Q: What does r2SCAN give for the point defect V_Sc (q = 0) in Sc₄SbSe₂ (space group Cmcm) (site 4a at 0 0 0, Sc-rich) (remark: Another defect let the crystal relax to a form that is 6 meV per atom lower, so the crystal may be unstable, though in a metal so small a gain may come from the sampling of k-points)?
A: The formation energy is 0.79 eV.

Task: estimate the HSE06 result for WMgN₂ (space group P6₃mc) (remark: without LO-TO splitting).
Answer: highest zone-center phonon frequency 905 cm-1

Task: estimate the r2SCAN+U result for NiFe₃Sn₂P₆O₂₄ (space group R3).
Answer: field gradient Vzz (Ni) 0.65 ×10²¹ V/m², field gradient's asymmetry (Ni) 0.00, quadrupole coupling size (Ni) 2.56 MHz and highest NQR line (Ni) 1.28 MHz

Q: What does r2SCAN give for Mg3PtAg2 (space group P4/mmm)?
A: The permittivity at 633 nm (ε1) is -15 and the permittivity at 633 nm (ε2) is 9.9.

Task: estimate the HSE06 result for Sn vacancy in Ba3Sn2O7 (space group I4/mmm) (remark: further charges may be stable).
Answer: transition level above valence band (-1/-3) 1.70 eV, transition level below conduction band (-1/-3) 1.84 eV, transition level above valence band (-3/-4) 2.16 eV and transition level below conduction band (-3/-4) 1.38 eV

Q: What does r2SCAN+rVV10 give for Zn₂SiTe₄ (space group I4̄)?
A: The net magnetic moment is 0.00 μB/atom.

Q: What does r2SCAN+D3(BJ) give for berndtite (stannic sulfide) (space group P3̄m1) (-3% uniaxial strain along [1-100])?
A: The lowest optical phonon at the zone centre (negative if imaginary) is 203.5 cm⁻¹, the mean lattice thermal conductivity at 300 K is 12.92 W/(m K), the lattice thermal conductivity across the c axis at 300 K is 18.13 W/(m K) and the mean lattice thermal conductivity at 300 K with a single isotope of each element is 13.25 W/(m K).
Measurements on SnS2 (P-3m1) find a thermal conductivity of 3.45 W/(m K) (nanostructure, 16 nm, in the basal plane, 295 K, microfabricated thermoelectric measurement platform).

Q: What does r2SCAN give for SnCs₂As₂O₆ (space group P3̄m1) (at 600 K)?
A: The median speed (heat carriers along the best direction) is 1.9 km/s and the median lifetime (heat carriers along the best direction) is 1.3 ps.

Task: estimate the TASK result for CdHgSe₂ (space group R3m) (on the lattice of HgZnSe2).
Answer: calculated smallest direct gap 0.701 eV

Q: What does r2SCAN give for Ca₄YbO₁₀B₃ (space group Cm)?
A: The mean Bader basin volume (Ca) is 11.7 Å³, the mean Bader basin volume (Yb) is 12.7 Å³, the mean Bader basin volume (B) is 1.6 Å³ and the mean Bader basin volume (O) is 15.6 Å³.

Task: estimate the r2SCAN result for Rh₃YB₂ (space group P6/mmm).
Answer: field gradient Vzz (Y) 9.67 ×10²¹ V/m², field gradient's asymmetry (Y) 0.00, field gradient Vzz (Rh) 6.50 ×10²¹ V/m², field gradient's asymmetry (Rh) 0.72, field gradient Vzz (B) -0.41 ×10²¹ V/m² and field gradient's asymmetry (B) 0.00

Q: What does r2SCAN give for Pb-doped Ru at 400 K?
A: The free energy of segregation to grain boundaries is -1.007 eV, the segregation energy at the deepest site is -1.363 eV and the volume added per dissolved atom is 8.370 Å³.

Q: What does r2SCAN+rVV10 give for C8H15ClN2O (space group P-1)?
A: The nearest neighbours (C–H) is 1.08 Å, the nearest neighbours (C–N) is 1.34 Å, the nearest neighbours (C–O) is 1.42 Å and the nearest neighbours (H–Cl) is 2.36 Å.

Q: What does r2SCAN+rVV10 give for Ca(111) on PdCoO2(01−12) (delafossite structure) (remark: this method failed its lab check)?
A: The work of separation is 2.67 J/m², the work of adhesion (at most twice the metal's surface energy) is 1.12 J/m² and the contact angle is 0 degrees.

Task: estimate the HSE06 result for BeCd₂O₃ (space group Cmcm).
Answer: calculated band gap 1.78 eV

Task: estimate the r2SCAN shifted to the HSE06 gap result for Cs3Pt2O4 (space group Cmcm).
Answer: calculated onset above band gap 0.01 eV, onset of direct absorption at 10 per μm 1.14 eV, direct absorption at 589 nm 1.8 per μm and efficiency of an ideal solar cell 0.5 μm thick by direct absorption 30.0 %

Task: estimate the r2SCAN+rVV10 result for Mn₂Au(110) on top of indium phosphide (111)B.
Answer: shortest distance across 2.44 Å and interface dipole -0.703 eV

Task: estimate the r2SCAN+rVV10 shifted to the HSE06 gap result for C₂₀H₁₈N₄O₄ (space group P1̄).
Answer: refractive index at long wavelengths 1.86, electronic permittivity 3.46, refractive index at 589 nm 1.96, birefringence at long wavelengths 0.550, birefringence at 589 nm 0.724 and Abbe number 9.7

Task: estimate the r2SCAN result for MnTa₃ (space group Immm).
Answer: resistivity times mean free path along worst axis 14.9 ×10⁻¹⁶ Ω m²

Q: What does r2SCAN give for TiZrMg (space group Cmcm)?
A: The quadrupole coupling size (Zr) is 8.69 MHz, the highest NQR line (Zr) is 2.45 MHz, the field gradient Vzz (Ti) is -0.21 ×10²¹ V/m², the field gradient's asymmetry (Ti) is 0.79, the quadrupole coupling size (Ti) is 1.27 MHz and the highest NQR line (Ti) is 0.253 MHz.

Task: estimate the HSE06+D3 result for Ge₂P₂Se₆ (space group Pc).
Answer: formation energy -0.17 eV/atom

Task: estimate the r2SCAN with HSE06 band edges result for the point defect Sᵢ in sodium lutetium sulfide (NaLuS₂) (space group R3̄m) (in the growth that favours it most).
Answer: formation energy with Fermi level at valence band top (charge +2) 1.08 eV, formation energy with Fermi level at valence band top (charge +1) 1.24 eV, formation energy with Fermi level at valence band top (charge 0) 1.74 eV, formation energy with Fermi level at valence band top (charge -1) 5.40 eV and formation energy with Fermi level at valence band top (charge -2) 7.96 eV

Task: estimate the HSE06 + spin-orbit coupling result for CuYBaTe₃ (space group Cmcm).
Answer: undoped Seebeck coefficient (900 K) -20 μV/K

Q: What does r2SCAN give for CoAgS₂ (space group P6₃/mmc) (at 300 K)?
A: The median free path (heat carriers) is 48 nm, the median speed (heat carriers) is 3.6 km/s and the median lifetime (heat carriers) is 13 ps.

Q: What does r2SCAN+U+rVV10 give for TiNaRb₂Cl₆ (space group Immm)?
A: The Curie Weiss temperature is -0.50 K.

Q: What does LDA give for ScF3 (space group Pm-3m)?
A: The volume is 15.6 Å³/atom.
In experiments on it, the volume is 16.15 Å³/atom (300 K, diffraction).

Q: What does r2SCAN give for Rh₂GdB₂C (space group I4/mmm)?
A: The absorption of a small sphere in water (400 to 700 nm) is 15 μm²/μm³ and the absorption of a small sphere in water (700 to 1350 nm) is 6.5 μm²/μm³.

Task: estimate the r2SCAN+rVV10 result for C₈H₂₀Cu₃N₂O₁₄P₄ (space group P1̄).
Answer: bulk over shear modulus 2.11, longitudinal sound speed 4.89 km/s, transverse sound speed 2.64 km/s, mean sound speed 2.95 km/s, Debye temperature 418 K and minimum lattice thermal conductivity 1.3 W/(m K)

Q: What does r2SCAN give for Sn₃Rh₄CaSr₂ (space group P4̄m2)?
A: The states at the Fermi level is 0.46 per eV per atom.

Q: What does r2SCAN give for Sr4Sn4O11 (space group P1)?
A: The largest longitudinal e is 2.95 C/m², the largest longitudinal d is 26.7 pC/N, the largest shear d is 38.2 pC/N, the size of hydrostatic d is 21.8 pC/N, the largest longitudinal g is 80.0 mV m/N and the largest thickness coupling k2 is 20.9 %.

Task: estimate the r2SCAN+rVV10 result for CdCaBaSb₂ (space group Cmc2₁).
Answer: quadrupole coupling size (Ca) 1.22 MHz, highest NQR line (Ca) 0.261 MHz, field gradient Vzz (Cd) 5.07 ×10²¹ V/m² and field gradient's asymmetry (Cd) 0.60

Q: What does r2SCAN give for TiGaLaO₅ (space group C2/c)?
A: The electronic permittivity is 4.72, the ionic permittivity is 68.6, the refractive index is 2.17, the birefringence is 0.080, the reflectance below the gap is 0.137 and the electronic polarisability is 13.5 Å³ per formula unit.